DFT results

IrCu₂Zn (space group I-4m2) / DFT (r2SCAN) / energy above hull 70 meV/atom / cohesive energy 4.15 eV/atom / states at Fermi level 0.46 per eV per atom / unenhanced Sommerfeld coefficient 4.36 mJ/(mol K²) / density 12.6 g/cm³ / formation energy with spin-orbit coupling -0.046 eV/atom
NbVGaC (space group P6₃mc) / DFT (r2SCAN) / energy above hull 30 meV/atom / cohesive energy 5.95 eV/atom / states at Fermi level 0.55 per eV per atom / unenhanced Sommerfeld coefficient 5.20 mJ/(mol K²) / density 7.12 g/cm³
MgCN₂ (space group R-3m) / DFT (r2SCAN) / entropy at 298.15 K 54.80 J/(mol K)
IrAgZn₂ (space group P4/mmm) / DFT (r2SCAN) / energy above hull 61 meV/atom / cohesive energy 3.40 eV/atom / states at Fermi level 0.26 per eV per atom / unenhanced Sommerfeld coefficient 2.40 mJ/(mol K²) / density 12.31 g/cm³ / formation energy with spin-orbit coupling -0.151 eV/atom
HfAu₆Al (space group C2/m) / DFT (r2SCAN) / energy above hull 57 meV/atom / cohesive energy 4.15 eV/atom / states at Fermi level 0.22 per eV per atom / unenhanced Sommerfeld coefficient 4.08 mJ/(mol K²) / density 16.58 g/cm³ / formation energy with spin-orbit coupling -0.356 eV/atom
CaNiSi₂ (space group Cmcm) / PBEsol+DMFT / electronic heat capacity coefficient γ 3.868 mJ/(mol K²)
W3Ga (space group Pm-3n) / DFT (r2SCAN) / lowest optical phonon at the zone centre (negative if imaginary) 112.4 cm⁻¹ / mean linear thermal expansion coefficient at 300 K 5.883 10⁻⁶/K / mean Grüneisen parameter at 300 K 1.889 / heat capacity at constant pressure at 300 K 96.20 J/(mol K) / entropy at 298.15 K 131.60 J/(mol K)
Rb₂NaPaTe₄ (space group P2/m) / r2SCAN+rVV10 / isochoric heat capacity (50 K) 117.6 J/(mol K) / isochoric heat capacity (100 K) 170.4 J/(mol K) / isochoric heat capacity (200 K) 191.2 J/(mol K) / isochoric heat capacity (298 K) 196.0 J/(mol K) / isochoric heat capacity (600 K) 198.4 J/(mol K) / isochoric heat capacity (1000 K) 199.2 J/(mol K)
MgScNO (space group P4/mmm) / DFT (r2SCAN) / lowest optical phonon at the zone centre (negative if imaginary) 254.4 cm⁻¹ / mean linear thermal expansion coefficient at 300 K 9.001 10⁻⁶/K / thermal expansion coefficient across the c axis at 300 K 10.03 10⁻⁶/K / thermal expansion coefficient along the c axis at 300 K 6.944 10⁻⁶/K / mean Grüneisen parameter at 300 K 1.726 / heat capacity at constant pressure at 300 K 76.64 J/(mol K)
SrCd₃O₄ (space group R-3c), element: Sr / harmonic phonons in HSE06 (as a correction to r2SCAN's) / ratio of the lowest phonon gap's upper edge to its lower (1 if there is no gap) by HSE06 1.02 / zero-point energy by HSE06 40.5 meV per atom / vibrational entropy at 298 K by HSE06 240.0 J/(mol K) / harmonic heat capacity at 298 K by HSE06 177.6 J/(mol K) / mean frequency of Sr's vibrations by HSE06 176 cm⁻¹ / mean force constant of Sr by HSE06 188 N/m
Sm₃GaO₆ (space group Cmc2₁) / DFT (r2SCAN) / isochoric heat capacity (50 K) 35 J/(mol K) / isochoric heat capacity (100 K) 90 J/(mol K) / isochoric heat capacity (200 K) 164 J/(mol K) / isochoric heat capacity (298 K) 200 J/(mol K) / isochoric heat capacity (600 K) 235 J/(mol K) / isochoric heat capacity (1000 K) 244 J/(mol K)
amorphous Fe–B (69 at.% Fe and 31 at.% B) / DFT (r2SCAN) (remark: a learned potential made the glass) / vibrational entropy at 300 K 2.67 k_B per atom / zero-point energy 56.4 meV/atom
VMnAs (space group P4/nmm) / DFT (r2SCAN) / isochoric heat capacity (50 K) 15.0 J/(mol K) / isochoric heat capacity (100 K) 41.1 J/(mol K) / isochoric heat capacity (200 K) 62.7 J/(mol K) / isochoric heat capacity (298 K) 68.7 J/(mol K) / isochoric heat capacity (600 K) 73.2 J/(mol K) / isochoric heat capacity (1000 K) 74.4 J/(mol K)
PdRh₃Se₈ (space group C2/m) / r2SCAN+rVV10 / energy above hull 48 meV/atom / cohesive energy 4.06 eV/atom / states at Fermi level 0.48 per eV per atom / unenhanced Sommerfeld coefficient 13.4 mJ/(mol K²) / density 7.43 g/cm³
Sb₂Se (space group P2/m) / r2SCAN+rVV10 / energy above hull 104 meV/atom / cohesive energy 2.82 eV/atom / states at Fermi level 0.36 per eV per atom / unenhanced Sommerfeld coefficient 2.52 mJ/(mol K²) / density 6.54 g/cm³ / formation energy with spin-orbit coupling -0.054 eV/atom
(001)-oriented PdAgO₂ surface (space group P2/m), 19.6 Å film / PBEsol+DMFT / electronic heat capacity coefficient γ 8.084 mJ/(mol K²)
BaNi2In (space group Pmma) / DFT (r2SCAN) / energy above hull 137 meV/atom / cohesive energy 3.59 eV/atom / states at Fermi level 0.77 per eV per atom / unenhanced Sommerfeld coefficient 7.28 mJ/(mol K²) / density 6.96 g/cm³
ordered Sn₀.₂₅Si₀.₇₅ (space group P-6m2) / DFT (PBEsol) / lowest optical phonon at the zone centre (negative if imaginary) 46.95 cm⁻¹ / mean linear thermal expansion coefficient at 300 K 3.005 10⁻⁶/K / mean Grüneisen parameter at 300 K 0.431 / heat capacity at constant pressure at 300 K 21.53 J/(mol K) / entropy at 298.15 K 25.87 J/(mol K)
V₃PdN (space group Pm-3m) / PBEsol+DMFT / electronic heat capacity coefficient γ 17.965 mJ/(mol K²)
CaCoSn (space group P4/nmm) / PBEsol+DMFT / electronic heat capacity coefficient γ 23.319 mJ/(mol K²)
(100)-oriented Ta₂NbGe₂ surface (space group P4/mbm), 10.2 Å film / PBEsol+DMFT / electronic heat capacity coefficient γ 6.550 mJ/(mol K²)
Ba2Pt6ZnSn (space group C2/m) / DFT (r2SCAN) / energy above hull 80 meV/atom / cohesive energy 4.98 eV/atom / states at Fermi level 0.27 per eV per atom / unenhanced Sommerfeld coefficient 6.5 mJ/(mol K²) / density 11.8 g/cm³ / formation energy with spin-orbit coupling -0.643 eV/atom
4H-Cu (space group P6₃/mmc) / PET-OMAD-S (machine-learned potential) / lowest optical phonon at the zone centre (negative if imaginary) 77.40 cm⁻¹ / mean linear thermal expansion coefficient at 300 K 15.56 10⁻⁶/K / thermal expansion coefficient across the c axis at 300 K 14.79 10⁻⁶/K / thermal expansion coefficient along the c axis at 300 K 17.10 10⁻⁶/K / mean Grüneisen parameter at 300 K 2.059 / heat capacity at constant pressure at 300 K 24.19 J/(mol K) [observed: Cu (Fm-3m): linear thermal expansion coefficient = 17 10⁻⁶/K (mean value), linear thermal expansion coefficient = 16.5 10⁻⁶/K (298 K, CRC Handbook value), Grüneisen parameter = 1.99, heat capacity = 24.5 J/(mol K) (300 K); Cu (cubic, Fm-3m): linear thermal expansion coefficient = 17 10⁻⁶/K (298 K)]
Ir₅CoAl₄, slab model of the (110) surface, about 8 Å thick, with Rh for the outermost Co / PBEsol+DMFT / electronic heat capacity coefficient γ 28.27 mJ/(mol K²)
Na3Co2SbO6 (space group C2/m) / r2SCAN+U / isochoric heat capacity (50 K) 25 J/(mol K) / isochoric heat capacity (100 K) 95 J/(mol K) / isochoric heat capacity (200 K) 194 J/(mol K) / isochoric heat capacity (298 K) 241 J/(mol K) / isochoric heat capacity (600 K) 282 J/(mol K) / isochoric heat capacity (1000 K) 293 J/(mol K)
Au-substituted CuSn (4 of 10 Cu sites) / DFT (r2SCAN) / volume change on forming from the elements -2.15 % / heat of formation -0.1199 eV/atom / energy above competing phases -0.0067 eV/atom
PtAg₅Zn₆ (space group Immm) / DFT (r2SCAN) / energy above hull 34 meV/atom / cohesive energy 2.55 eV/atom / states at Fermi level 0.25 per eV per atom / unenhanced Sommerfeld coefficient 7.0 mJ/(mol K²) / density 10.19 g/cm³ / formation energy with spin-orbit coupling -0.135 eV/atom
SnGeSe₃ (space group P-31m) / r2SCAN+rVV10 / energy above hull 28 meV/atom / cohesive energy 3.47 eV/atom / states at Fermi level 0.44 per eV per atom / unenhanced Sommerfeld coefficient 5.25 mJ/(mol K²) / density 5.47 g/cm³ / formation energy with spin-orbit coupling -0.340 eV/atom
Th₃In₅ (space group Cmcm) / DFT (r2SCAN) / energy above hull 0.0 meV/atom / cohesive energy 4.22 eV/atom / states at Fermi level 0.48 per eV per atom / unenhanced Sommerfeld coefficient 8.96 mJ/(mol K²) / density 9.49 g/cm³ / formation energy with spin-orbit coupling -0.501 eV/atom
TiRu₆Ge₆ (space group P6/mmm), on the lattice of TiCo6Ge6 / PBEsol+DMFT / electronic heat capacity coefficient γ 34.27 mJ/(mol K²)
Mo₆AlSn (space group Pm-3) / DFT (PBEsol) / mean linear thermal expansion coefficient at 300 K 6.087 10⁻⁶/K / mean Grüneisen parameter at 300 K 1.758 / heat capacity at constant pressure at 300 K 187.44 J/(mol K) / entropy at 298.15 K 222.80 J/(mol K)
NiRu₂Pt (space group Pmm2) / DFT (r2SCAN) / energy above hull 90 meV/atom / cohesive energy 5.71 eV/atom / states at Fermi level 0.90 per eV per atom / unenhanced Sommerfeld coefficient 8.48 mJ/(mol K²) / density 14.26 g/cm³ / formation energy with spin-orbit coupling 0.025 eV/atom